{"formula": "Fe5Rh2Pt5", "sg": "C2/m", "xc": "r2SCAN+SOC", "magnetic anisotropy energy density [MJ/m³]": 1.25, "magneto-crystalline anisotropy energy E_MCA [meV per magnetic atom]": 0.26, "magnetic anisotropy field HK [T]": 2.4, "magnetic hardness parameter √(K/(μ₀M_s²))": 0.96, "theoretical limit of the magnetic energy product (BH)_max [kJ/m³]": 336, "spin-only saturation magnetization μ₀M_s [T]": 1.30}
{"formula": "calcium scandate (CaSc2O4)", "sg": "Pnma", "case": "conduction electrons", "xc": "r2SCAN+SOC", "Seebeck coefficient at 900 K and a carrier concentration of 1e+18 cm⁻³ [μV K⁻¹]": -656, "Seebeck coefficient at 900 K and a carrier concentration of 1e+19 cm⁻³ [μV K⁻¹]": -458, "Seebeck coefficient at 900 K and a carrier concentration of 1e+20 cm⁻³ [μV K⁻¹]": -264, "Seebeck coefficient at 900 K and a carrier concentration of 1e+21 cm⁻³ [μV K⁻¹]": -99}
{"formula": "alpha-tin monoxide", "sg": "P4/nmm", "case": "F-K pair (FO–KSn)", "xc": "r²SCAN", "pairing energy ((F_O–K_Sn)× from F_O• + K_Sn′, positive means attraction) [eV]": 0.57}
{"formula": "CaAgSbTe3", "sg": "P21/m", "case": "Sr on Ag's site, in the growth that favours it most", "xc": "r2SCAN+rVV10 with HSE06 band edges", "formation energy with the Fermi level at midgap [eV]": 1.98}
{"formula": "Sr2Au5Al3", "sg": "Ibam", "xc": "r²SCAN", "Fermi-level density of states [per eV per atom]": 0.39}
{"formula": "Pb2MnOsO8", "sg": "Cmmm", "xc": "r²SCAN", "calculated band gap Eg [eV]": 0.0}
{"formula": "ZnV2O4", "sg": "R3m", "case": "spins ferromagnetic", "xc": "r²SCAN", "average DOS within approximately ±0.4 eV of the Fermi level [states/eV per atom]": 0.417, "spin polarisation near the Fermi level [%]": 100, "largest single-site spin moment (m_max) [μ_B]": 1.484, "measured": "ZnV2O4 (Fd-3m): ordered moment = 0.65 μB (for V, in the slightly tetragonal phase below 51 K, at 1.8 K, by neutron diffraction, on a powder)"}
{"formula": "B2 MnNi", "sg": "Pm-3m", "case": "La at infinite dilution", "xc": "r²SCAN", "remark": "it replaces Mn; with a chemical potential of -0.47 eV for the replaced atom", "solution enthalpy referenced to the pure solute element [eV]": 2.22}
{"formula": "Na2Li3AuO4", "sg": "C2/m", "xc": "r²SCAN", "Bader volume averaged over Na sites [Å^3]": 8.5, "Bader volume averaged over Li sites [Å^3]": 3.3, "Bader volume averaged over Au sites [Å^3]": 23.4, "Bader volume averaged over O sites [Å^3]": 16.9}
{"formula": "CrB-type tantalum monoboride", "xc": "r²SCAN", "r2SCAN-calculated oxygen adsorption energy ΔE_O [eV]": -2.446}
{"formula": "Ag8Al", "sg": "I4/mmm", "case": "on the lattice of Ag8Pb", "xc": "BLYP", "remark": "doubtful", "average DOS within approximately ±0.2 eV of the Fermi level [states/eV per atom]": 0.328}
{"formula": "PbSb2O6", "sg": "C2/m", "xc": "LDA+U", "calculated min. direct gap [eV]": 2.127}